Computed values

Compound & Symmetry & expt. & Theory & Result \\
\hline
Ca2ScBiO6 & R-3 & - & DFT (r2SCAN) & elastic modulus C$_{13}$ 77.77 GPa; elastic modulus C$_{33}$ 155.1 GPa; elastic modulus C$_{44}$ 70.75 GPa; polycrystalline Poisson's ratio ν (Hill average) 0.272; polycrystalline P-wave velocity 6.424 km s⁻¹; polycrystalline shear wave velocity 3.598 km s⁻¹ \\
GdCuMnGe$_{2}$ (gadolinium copper manganese germanide) & I$\bar{4}$m2 & - & hybrid DFT (HSE06) & elastic modulus C$_{13}$ 60.18 GPa; elastic modulus C$_{33}$ 154.9 GPa; elastic modulus C$_{44}$ 59.50 GPa; largest local spin magnetic moment μ$_{spin}$ 7.150 Bohr magnetons; polycrystalline Poisson's ratio ν (Hill average) 0.241; polycrystalline P-wave velocity 4.622 km s⁻¹ \\
MoVS$_{2}$Se$_{2}$ & P$\bar{6}$m2 & - & rVV10 & elastic modulus C$_{13}$ 16.25 GPa; elastic modulus C$_{33}$ 49.43 GPa; elastic modulus C$_{44}$ 11.61 GPa; largest local spin magnetic moment μ$_{spin}$ 0.750 Bohr magnetons; polycrystalline Poisson's ratio ν (Hill average) 0.257 \\
ZrTaCoSi$_{2}$ (zirconium tantalum cobalt silicide) & I$\bar{4}$m2 & - & DFT (PBEsol) & elastic modulus C$_{13}$ 129.9 GPa; elastic modulus C$_{33}$ 290.2 GPa; elastic modulus C$_{44}$ 40.13 GPa; largest local spin magnetic moment μ$_{spin}$ 1.025 Bohr magnetons; polycrystalline Poisson's ratio ν (Hill average) 0.361; polycrystalline P-wave velocity 5.426 km s⁻¹ \\
Sc$_{5}$In$_{3}$N$_{8}$ (scandium indium nitride) & R$\bar{3}$m & - & DFT (PBEsol) & elastic modulus C$_{13}$ 101.7 GPa; elastic modulus C$_{33}$ 378.1 GPa; elastic modulus C$_{44}$ 97.58 GPa; polycrystalline Poisson's ratio ν (Hill average) 0.249; polycrystalline P-wave velocity 7.729 km s⁻¹; polycrystalline shear wave velocity 4.468 km s⁻¹ \\
hexagonal Mn$_{3}$Sn & - & C13 18.1 GPa (hexagonal kagome, antiferromagnetic, single crystal, 300 K, resonant ultrasound spectroscopy), C33 165.3 GPa (hexagonal kagome, antiferromagnetic, single crystal, 300 K, resonant ultrasound spectroscopy), C44 52 GPa (hexagonal kagome, antiferromagnetic, single crystal, 300 K, resonant ultrasound spectroscopy), ordered moment 3 μB (hexagonal, AB-stacked breathing kagome, for Mn, neutron diffraction) & DFT (PBEsol) & elastic modulus C$_{13}$ 97.45 GPa; elastic modulus C$_{33}$ 349.8 GPa; elastic modulus C$_{44}$ 66.50 GPa; largest local spin magnetic moment μ$_{spin}$ 1.644 Bohr magnetons; polycrystalline Poisson's ratio ν (Hill average) 0.303; polycrystalline P-wave velocity 5.579 km s⁻¹ \\
NaLi$_{2}$YP$_{2}$ (sodium lithium yttrium phosphide) & P$\bar{3}$m1 & - & DFT (PBEsol) & elastic modulus C$_{13}$ 23.01 GPa; elastic modulus C$_{33}$ 53.94 GPa; elastic modulus C$_{44}$ 54.49 GPa; polycrystalline Poisson's ratio ν (Hill average) 0.133; polycrystalline P-wave velocity 6.051 km s⁻¹; polycrystalline shear wave velocity 3.938 km s⁻¹ \\
BaCuCrAs2 & I-4m2, No. 119 & - & DFT (PBEsol) & elastic modulus C$_{13}$ 50.66 GPa; elastic modulus C$_{33}$ 79.45 GPa; elastic modulus C$_{44}$ 38.31 GPa; largest local spin magnetic moment μ$_{spin}$ 2.764 Bohr magnetons; polycrystalline Poisson's ratio ν (Hill average) 0.286; polycrystalline P-wave velocity 4.036 km s⁻¹ \\